When V₂W in Fd3̄m, cubic is calculated with GGA-PBE, the softest optical mode frequency at q = 0 (negative if unstable) is 143.9 cm^-1.
When Nb₂VHfN₄ in P6̄m2, hexagonal is calculated with PET-MAD-S 1.6 (machine-learned potential), the softest optical mode frequency at q = 0 (negative if unstable) is 121.0 cm^-1.
When TaV2CN2 in P3m1 is calculated with PET-MAD-S 1.6 (machine-learned potential), the softest optical mode frequency at q = 0 (negative if unstable) is 157.8 cm^-1.
When PtZn in P6̄m2, hexagonal is calculated with GGA-PBEsol, the softest optical mode frequency at q = 0 (negative if unstable) is 120.7 cm^-1, the phonon-induced electrical resistivity parallel to the basal plane at 300 K is 6.772 μΩ cm, the phonon resistivity ρph parallel to c at T = 300 K is 4.403 μΩ cm, the dimensionless electron–phonon coupling λel-ph is 0.308 and the electron mean free path λ (300 K) is 14.79 nm.
We ran GGA-PBEsol on Al₃PAs₂ in P3m1, trigonal ((101̄0) plane strained biaxially by +1%) and found that its softest optical mode frequency at q = 0 (negative if unstable) is 65.72 cm^-1, its Tr(κL)/3 at 300 K is 45.34 W/mK, its phonon thermal conductivity κph in the plane normal to c at 300 K is 50.37 W/mK, its c-axis lattice thermal conductivity at 300 K is 35.28 W/mK and its direction-averaged lattice contribution to the thermal conductivity at 300 K with every element isotopically pure is 45.34 W/mK.
When TaTi₂ZrN₄ in P4mm, tetragonal is calculated with GGA-PBEsol, the softest optical mode frequency at q = 0 (negative if unstable) is 125.9 cm^-1.
When KAgI2 in P-3m1 is calculated with PBE+D4, the softest optical mode frequency at q = 0 (negative if unstable) is 51.27 cm^-1.
We ran GGA-PBEsol on boron subphosphide in R3̄m, rhombohedral and found that its softest optical mode frequency at q = 0 (negative if unstable) is 323.5 cm^-1, its Tr(κL)/3 at 300 K is 199.9 W/mK, its phonon thermal conductivity κph in the plane normal to c at 300 K is 209.1 W/mK, its c-axis lattice thermal conductivity at 300 K is 181.6 W/mK and its direction-averaged lattice contribution to the thermal conductivity at 300 K with every element isotopically pure is 224.9 W/mK. Experiment gives B6P (R-3m) a thermal conductivity of 0.38 W/(cm K) (rhombohedral) and a thermal conductivity of 0.38 W/(cm K), or 38 W/(m K) (polycrystal, 298 K, impure oligocrystalline sample).
When double perovskite barium indium niobate is calculated with GGA-PBEsol, the softest optical mode frequency at q = 0 (negative if unstable) is -38.69 cm^-1.
When Mo₂TiNb in Cmmm, orthorhombic is calculated with PET-OMat-S (machine-learned potential), the softest optical mode frequency at q = 0 (negative if unstable) is 83.01 cm^-1.
We ran LDA on TaHf₂C₃ in P3̄m1, trigonal and found that its softest optical mode frequency at q = 0 (negative if unstable) is 109.8 cm^-1.
We ran GGA-PBEsol on Zn₅La in P6/mmm, hexagonal and found that its softest optical mode frequency at q = 0 (negative if unstable) is 84.44 cm^-1.
When rock salt sodium fluoride ([110] axis strained uniaxially by -3%) is calculated with GGA-PBEsol, the softest optical mode frequency at q = 0 (negative if unstable) is 237.9 cm^-1.
When WMoC in I41md is calculated with PET-OMat-S (machine-learned potential), the softest optical mode frequency at q = 0 (negative if unstable) is 94.58 cm^-1.
When FeVSb in F4̄3m, cubic (at a pressure of 6 GPa) is calculated with GGA-PBEsol, the softest optical mode frequency at q = 0 (negative if unstable) is 238.0 cm^-1, the Tr(κL)/3 at 300 K is 29.08 W/mK and the direction-averaged lattice contribution to the thermal conductivity at 300 K with every element isotopically pure is 29.46 W/mK. As measured, FeVSb (F-43m) at ambient pressure has a thermal conductivity of 13 W/(m K) (300 K).
We ran GGA-PBEsol on delta-titanium dihydride (at a pressure of 3 GPa) and found that its softest optical mode frequency at q = 0 (negative if unstable) is 1192 cm^-1.
We ran GGA-PBEsol on Cu₂MgGe in Fm3̄m, cubic and found that its softest optical mode frequency at q = 0 (negative if unstable) is 99.33 cm^-1.
We ran PBE+D3 on zinc blende boron arsenide ([111] axis strained uniaxially by +3.6%) and found that its softest optical mode frequency at q = 0 (negative if unstable) is 646.9 cm^-1.
We ran EAM (force field) on L1₁-ordered CuPt and found that its softest optical mode frequency at q = 0 (negative if unstable) is 93.21 cm^-1.
We ran GGA-PBEsol on hexagonal close-packed lutetium ((0001) plane strained biaxially by +3%) and found that its softest optical mode frequency at q = 0 (negative if unstable) is 75.54 cm^-1, its phonon-induced electrical resistivity parallel to the basal plane at 300 K is 53.14 μΩ cm, its phonon resistivity ρph parallel to c at T = 300 K is 22.33 μΩ cm, its dimensionless electron–phonon coupling λel-ph is 0.517 and its electron mean free path λ (300 K) is 2.957 nm. In the lab, unstrained Lu (P63/mmc) shows a resistivity of 76.6 μΩ cm (in the basal plane, 295 K, handbook value), a resistivity of 34 μΩ cm (single crystal, along c, at standard temperature) and an electron–phonon coupling constant of 0.31.
When titanium(IV) sulfide in I4₁/amd, tetragonal is calculated with GGA-PBEsol, the softest optical mode frequency at q = 0 (negative if unstable) is 60.86 cm^-1.
When xenotime-type lanthanum orthophosphate is calculated with PET-OMAD-S (machine-learned potential), the softest optical mode frequency at q = 0 (negative if unstable) is 70.02 cm^-1.
When hcp yttrium in P6₃/mmc, hexagonal is calculated with GGA-PBEsol, the softest optical mode frequency at q = 0 (negative if unstable) is 88.63 cm^-1, the dimensionless electron–phonon coupling λel-ph is 0.659 and the electron mean free path λ (300 K) is 2.218 nm. Experimentally, it has an electron–phonon coupling constant of 0.3 (α).
We ran GGA-PBEsol on InAl2P2As in P3m1 and found that its softest optical mode frequency at q = 0 (negative if unstable) is 56.92 cm^-1, its Tr(κL)/3 at 300 K is 29.55 W/mK, its phonon thermal conductivity κph in the plane normal to c at 300 K is 34.37 W/mK, its c-axis lattice thermal conductivity at 300 K is 19.92 W/mK and its direction-averaged lattice contribution to the thermal conductivity at 300 K with every element isotopically pure is 29.61 W/mK.